Calculated properties

* TiLi2Te3 in C2/m, #12: r²SCAN+rVV10 average volume per atom 24 Å³ per atom
* CuPt-ordered AlGaAs2 in R3m, #160: DFT-PBEsol average volume per atom 23 Å³ per atom
* SrCsI3 in Cmcm, #63: DFT-PBE average volume per atom 50 Å³ per atom
* Cd2SSe in Pm, #6: PET-MAD-S 1.6 (machine-learned potential) average volume per atom 27 Å³ per atom
* Co2ThB6 in Immm, #71: DFT (r2SCAN) average volume per atom 9 Å³ per atom
* zincblende GaN in F-43m, #216: DFT-PBEsol average volume per atom 11 Å³ per atom [measured: GaN (P63mc): volume 11.52 Å³/atom (diffraction)]
* CdY in Pm-3m, #221: DFT (r2SCAN) average volume per atom 26 Å³ per atom [measured: volume 25.72 Å³/atom (diffraction)]
* Mn3Na2O4 in C2/m, #12: r²SCAN+rVV10 average volume per atom 13 Å³ per atom
* Fe3VZr2 in P63/mmc, #194: DFT (r2SCAN) average volume per atom 15 Å³ per atom
* D022 Al3Nb: DFT-PBE average volume per atom 16 Å³ per atom
* Mg8Si3Ge in Pm-3m, #221: PET-OMAD-S (machine-learned potential) average volume per atom 21 Å³ per atom
* gamma-CuBr, at 2 GPa: DFT-PBEsol average volume per atom 21 Å³ per atom [measured: CuBr (F-43m) at ambient pressure: volume 23.09 Å³/atom (diffraction)]
* GaCu3Li6 in P-6m2, #187: DFT-PBE average volume per atom 16 Å³ per atom
* Cu2ZnB2S5 in C2: hybrid DFT (HSE06) average volume per atom 15 Å³ per atom
* Zn2SrP2 in P-3m1, #164: DFT-PBEsol average volume per atom 20 Å³ per atom
* Ag3RbSe2 in C2/m, #12: DFT (r2SCAN) average volume per atom 25 Å³ per atom [measured: volume 24.75 Å³/atom (diffraction)]
* Tl3SrCl5 in Cm: r²SCAN+rVV10 average volume per atom 30 Å³ per atom
* Al2RhNi in P4/mmm, #123: BLYP average volume per atom 13 Å³ per atom
* LiK2BP2 in P21/c, #14: r²SCAN+rVV10 average volume per atom 24 Å³ per atom
* PtMg2Si in P63/mmc, #194: r²SCAN+rVV10 average volume per atom 17 Å³ per atom [measured: volume 16.73 Å³/atom (diffraction)]
* TaOCl2 in C2/m, #12: r²SCAN+rVV10 average volume per atom 20 Å³ per atom
* half-Heusler PtHfGe, +1.6% uniaxial strain along [001]: DFT (r2SCAN) average volume per atom 19 Å³ per atom
* AlTi4GeC2 in P-6m2, #187: DFT (r2SCAN) average volume per atom 14 Å³ per atom
* Hg3Rb2O4 in Ibam, #72: DFT (r2SCAN) average volume per atom 19 Å³ per atom
* 2H-SiGe: Tersoff (force field) average volume per atom 21 Å³ per atom
* La2O2Se in P-3m1, #164: DFT-PBEsol average volume per atom 20 Å³ per atom [measured: volume 20.44 Å³/atom (diffraction)]
* K2MoCl4 in P4/mmm: HSEsol average volume per atom 29 Å³ per atom
* PdBaF4 in P42/mmc, #131: r²SCAN+rVV10 average volume per atom 20 Å³ per atom
* rock-salt PbTe in Fm-3m: DFT-PBE average volume per atom 35 Å³ per atom [measured: volume 29.18 Å³/atom (diffraction)]
* AuCu3-type Pt3Y, +1% biaxial strain in the (001) plane: PET-OMAD-S (machine-learned potential) average volume per atom 17 Å³ per atom [measured: unstrained Pt3Y (Pm-3m): volume 16.93 Å³/atom (diffraction)]
* AlRbO2 in Fd-3m, #227: DFT (r2SCAN) average volume per atom 16 Å³ per atom [measured: volume 15.47 Å³/atom (diffraction)]
* Rb3Mg2Cl7 in I4/mmm: r²SCAN+rVV10 average volume per atom 27 Å³ per atom